{"compound": "cubic palladium(II) fluoride (PdF2)", "space_group": "No. 225", "method": "LDA (VWN)", "remark": "doubtful: it includes the strain energy of another functional's geometry", "energy relative to the rutile structure [meV/atom]": 202.3}
{"compound": "rhombohedral ScRhF6", "space_group": "No. 148", "system": "holes in the valence band", "method": "HSE06 with spin–orbit coupling", "remark": "The holes are so heavy that they may hop rather than move in bands, which the calculation assumes", "highest power factor over relaxation time (300 K) [×10¹⁰ W/(m K² s)]": 7.0, "highest power factor over relaxation time (600 K) [×10¹⁰ W/(m K² s)]": 6.2, "highest power factor over relaxation time (900 K) [×10¹⁰ W/(m K² s)]": 6.0}
{"compound": "monolayer platinum ditelluride stacked on monolayer Mo0.5W0.5Se2", "method": "r2SCAN+rVV10 with HSE06 band edges", "remark": "this method failed a lab check: barrier for holes", "hole barrier from the lower sheet into the upper [eV]": -0.889}
{"compound": "α-MnS", "space_group": "Fm-3m", "measured": "volume 17.82 Å³/atom (diffraction)", "method": "BEEF-vdW", "volume [Å³ per atom]": 17.7}
{"compound": "tetragonal Mn2Co2NiRhAl2", "space_group": "No. 115", "method": "r²SCAN", "nearest neighbours (Mn–Co) [Å]": 2.48, "nearest neighbours (Mn–Ni) [Å]": 2.48, "nearest neighbours (Co–Al) [Å]": 2.50, "nearest neighbours (Rh–Al) [Å]": 2.52}
{"compound": "cubic lead metastannate (PbSnO3)", "space_group": "No. 227", "system": "at p = 6 GPa", "measured": "PbSnO3 (Fd-3m) at ambient pressure: volume 15.39 Å³/atom (diffraction)", "method": "PBEsol", "volume [Å³ per atom]": 14.3}
{"compound": "tetragonal AgMg2AlTe4", "space_group": "No. 121", "system": "Mg on the Ag site (Mg_Ag), growth conditions most conducive to defect formation", "method": "r2SCAN+rVV10 with HSE06 band edges", "remark": "further charges may be stable", "formation energy with Fermi level at valence band top (charge +1) [eV]": -0.88, "formation energy with Fermi level at valence band top (charge -1) [eV]": 4.55}
{"compound": "monoclinic Hf2V3Si4", "space_group": "No. 14", "method": "r²SCAN", "states at the Fermi level per eV per atom of its element (Hf 5d)": 0.37, "states at the Fermi level per eV per atom of its element (V 3d)": 0.97, "states at the Fermi level per eV per atom of its element (Si 3p)": 0.069}